Crystal  Symmetry  Theory  Zero point swelling [% of volume]  Volume at 300 K [Å³/atom]  Density at 300 K [g/cm³]  Static bulk modulus [GPa]  Bulk modulus at 0 K [GPa]  Bulk modulus at 300 K [GPa]  experiment
B2 ruthenium aluminide  Pm-3m  r²SCAN  0.46  13.38  7.95  220  217  213  volume = 13.39 Å³/atom (diffraction), density = 7.87 g/cm³ (CsCl type (B2), theoretical density), bulk modulus = 208 GPa (polycrystal, experimental column of Table 8)